Task: estimate the PET-MAD, by classical dynamics at 300 K result for LiN in Pnma (temperature: 800).
Answer: linear thermal expansion at 300 K in dynamics under a universal potential 29.5 10⁻⁶/K

Q: What does DFT (r2SCAN) give for D023 MnPd3 in I4/mmm?
A: The permittivity at 633 nm (ε1) is -5.2 and the permittivity at 633 nm (ε2) is 19.

Q: What does r2SCAN+rVV10 give for Cd2Sb2Yb in P-3m1?
A: The resistivity times mean free path along worst axis is 176 ×10⁻¹⁶ Ω m².

Task: estimate the DFT (r2SCAN) result for InPt2Zr in Pmmn.
Answer: field gradient Vzz (Zr) -1.05 ×10²¹ V/m², field gradient's asymmetry (Zr) 0.53, quadrupole coupling size (Zr) 4.45 MHz, highest NQR line (Zr) 1.27 MHz, field gradient Vzz (In) -5.33 ×10²¹ V/m² and field gradient's asymmetry (In) 0.18

Q: What does r2SCAN+rVV10 give for Se2SnZn in P63mc (constrained to the SnZnS2 lattice)?
A: The lowest optical phonon at the zone centre (negative if imaginary) is 21.19 cm⁻¹.

Task: estimate the DFT (r2SCAN) result for the (010) face of OTa6 in C2/m.
Answer: work function 3.60 eV

Task: estimate the DFT (r2SCAN) result for AlAu3La3 in C2/m.
Answer: plasma frequency 2.62 eV, rms Fermi velocity 2.85 ×10⁵ m/s, resistivity times mean free path 21.9 ×10⁻¹⁶ Ω m², lowest plasma frequency 2.04 eV, highest plasma frequency 3.32 eV and resistivity times mean free path along best axis 14.1 ×10⁻¹⁶ Ω m²

Task: estimate the OFR2 result for CsKPbF6 in P3m1 (-3% biaxial strain in the (0001) plane).
Answer: energy relative to the unstrained cell 5.371 meV/atom and mean in-plane stress, positive in tension -1.591 GPa

Task: estimate the DFT (r2SCAN) result for a Ti3Ba electrode on a-HfO2 (remark: a learned potential made the glass; this method failed a lab check: effective work function on HfO₂).
Answer: effective work function 3.293 eV

Q: What does DFT (PBEsol) give for CoCuTi in I4mm (under biaxial strain of +1.6% in the (001) plane)?
A: The density of states within about 0.2 eV of the Fermi level is 0.798 states/eV per atom, the mean Fermi velocity is 2.034 10⁵ m/s, the spin polarisation near the Fermi level is -14.76 %, the largest spin moment on one atom is 0.506 μB, the energy relative to the unstrained cell is 4.568 meV/atom and the mean in-plane stress, positive in tension is 3.892 GPa.

Q: What does DFT (r2SCAN) give for YScSi2 in Amm2?
A: The permittivity at 633 nm (ε1) is 6.9 and the permittivity at 633 nm (ε2) is 14.

Experiment gives Br5CoCs3 (I4/mcm) a volume of 37.39 Å³/atom (diffraction).
Task: estimate the r2SCAN+U+rVV10 result for Br5CoCs3 in I4/mcm.
Answer: volume 37.7 Å³ per atom

Q: What does DFT (r2SCAN) give for AgGaSeTe in I212121?
A: The density is 5.76 g/cm³, the energy above competing phases is 14 meV/atom and the cohesive energy is 3.05 eV/atom.

Q: What does DFT (r2SCAN) give for Ag6InGa12 in R-3m?
A: The absorption of a small sphere in water (400 to 700 nm) is 7.6 μm²/μm³ and the absorption of a small sphere in water (700 to 1350 nm) is 1.7 μm²/μm³.

Q: What does r2SCAN+rVV10 give for As2Fr4S5 in Cm?
A: The nearest neighbours (As–S) is 2.22 Å and the nearest neighbours (Fr–S) is 3.42 Å.

Q: What does r2SCAN+rVV10 give for CuTeBr in P21/c?
A: The formation energy is -0.27 eV per atom.

Q: What does r2SCAN+rVV10 give for I-42d ZnSnP2(110) on Fm-3m CdF2(110)?
A: The work of separation is 1.31 J/m², the shortest distance across is 2.06 Å and the interface dipole is 0.92 eV.

Task: estimate the r2SCAN+rVV10 result for glassy (Ta2O5)0.408(SiO2)0.352(HfO2)0.239 (remark: a learned potential made the glass; this method failed its lab check; its conductivities tend to be low).
Answer: Allen-Feldman thermal conductivity (100 K) 0.322 W/(m K), Allen-Feldman thermal conductivity (150 K) 0.423 W/(m K), Allen-Feldman thermal conductivity (200 K) 0.496 W/(m K), Allen-Feldman thermal conductivity (250 K) 0.552 W/(m K), Allen-Feldman thermal conductivity (400 K) 0.652 W/(m K) and Allen-Feldman thermal conductivity (500 K) 0.688 W/(m K)

Task: estimate the DFT (r2SCAN) result for As2Fr2Ga2O7 in Imm2.
Answer: electron density of states mass 1.6 m_e, effective density of conduction states at 300 K 4.9e+19 per cm³, distance to the next conduction band 0.73 eV, hole mass 4.3 m_e, hole density of states mass 12 m_e and effective density of valence states at 300 K 1e+21 per cm³

Task: estimate the DFT (r2SCAN) result for Fe4HfMn in F-43m.
Answer: permittivity at 633 nm (ε1) -2.3 and permittivity at 633 nm (ε2) 30

Q: What does r2SCAN+rVV10 give for Cd4HgTe5 in R3m?
A: The shear modulus is 14 GPa and the Young's modulus is 37 GPa.

Task: estimate the DFT (r2SCAN) result for CrLi4O6Pt in C2.
Answer: nearest neighbours (Cr–O) 1.91 Å, nearest neighbours (Pt–O) 2.02 Å and nearest neighbours (Li–O) 2.04 Å

Task: estimate the DFT (r2SCAN) result for Ca2O7Rh2 in Fd-3m.
Answer: magnetisation 0.35 T and spin polarisation at Fermi level -100 %

Task: estimate the r2SCAN+rVV10 result for glassy (SiO2)0.974(La2O3)0.026 (remark: a learned potential made the glass; the cells have voids).
Answer: mean Born charge (La) 3.61 e, mean Born charge (O) -1.63 e and mean Born charge (Si) 3.19 e